Compound & Space group & System & Functional & Remark & Result & lab value \\
\hline
MgHg2Zn2Te5 & R3m & R3m order with 36% unlike pairs & PET-OMat-S (machine-learned potential) & - & mean atomic volume 33.4 A^3/atom & - \\
Sb$_2$Se & C2/m, no. 12 & - & r²SCAN+rVV10 & - & imaginary part of the interband dielectric function at 3 eV 13; imaginary part of the interband dielectric function at 5 eV 4.9 & - \\
CsInTe$_2$ & I4/mcm, no. 140 & - & r²SCAN+rVV10 & - & mean atomic volume 38.8 A^3/atom & CsInTe2 (C2/c): volume = 42.56 Å³/atom (293 K, diffraction) \\
hawleyite (cadmium sulfide) & - & temperature: 300, bands: hse06, carriers: holes, doping: 19 & derived from AMSET without the carriers' screening of phonons (r²SCAN's bands fitted to HSE06's, with spin-orbit coupling), and from the phonons' Boltzmann equation (r²SCAN+rVV10) & - & dimensionless figure of merit at room temperature, optimised over hole concentration, using the computed phonon thermal conductivity 0.0201 & - \\
chalcopyrite zinc silicon arsenide & - & Si vacancy & HSE06 & further charges may be stable & transition level ε(4-/3-) measured from the VBM 1.63 eV; transition level ε(4-/3-) measured down from the CBM 0.14 eV & - \\
Ba$_4$O$_{26}$Ti$_{11}$ & P1, no. 1 & - & r²SCAN & - & hydrostatic bulk modulus 122 GPa & - \\
Fm-3m ScSe(100) on P63/mmc BN(0001) & - & - & r²SCAN+rVV10 & this method failed a lab check: work of separation & work of separation 0.338 J/m² & - \\
BrClNp$_2$O$_2$ & P4mm, no. 99 & - & r²SCAN & - & convex hull distance ΔE$_{hull}$ 0.0 meV/atom; atomization energy per atom 5.91 eV/atom; mass density 8.78 g/cm^3; heat of formation with spin-orbit effects included -2.990 eV/atom & - \\
O$_6$RuSbSc & P4$_2$nm, no. 102 & - & r²SCAN & - & rms thermal displacement of O atoms parallel to c at 298 K 0.064 Å; rms vibrational amplitude of oxygen in a direction perpendicular to c at 298 K 0.077 Å & - \\
BrCsO$_3$U & P2$_1$/m, no. 11 & - & r²SCAN+rVV10 & - & compression modulus 29 GPa & - \\
AgCsPuS$_3$ & Cmcm, no. 63 & - & r²SCAN+rVV10 & - & principal component of the electric field gradient at the cesium site 7.37 ×10²¹ V/m²; η of the EFG at Cs 0.11; Cs quadrupolar coupling magnitude 0.611 MHz; highest Cs NQR frequency 0.131 MHz; principal component of the electric field gradient at the silver site -4.30 ×10²¹ V/m²; η of the EFG at Ag 0.29 & - \\
Mo$_2$S$_5$SeV & P3m1, no. 156 & lattice fixed to that of WMo$_2$S$_5$Se & r²SCAN+D3(BJ) & - & lowest q = 0 optical phonon frequency ν$_{opt}$ (minus sign if imaginary) 23.44 cm-1 & - \\
Al$_3$GaN$_4$ & Pm, no. 6 & antisite Ga on the Al sublattice, 1a (0.5, 0, 0.33), allowed μ$_i$ giving the lowest defect ΔH$_f$ & r²SCAN with HSE06 band edges & - & defect formation energy E^f for a mid-gap Fermi level 0.06 eV & - \\
LTT Nd$_2$NiO$_4$ & - & - & r²SCAN+U & - & modulus of rigidity (G) 52 GPa; elastic modulus (E) 140 GPa & - \\
GeNi$_8$Sn$_2$ & Immm, no. 71 & - & r²SCAN & - & g(E$_F$) 0.56 per eV per atom & - \\
MgSnN$_2$ (magnesium tin nitride) & R3m, no. 160 & - & r²SCANh & - & calculated band gap 0.63 eV & MgSnN2 (alloy, Fm-3m): band gap = 2.3 eV \\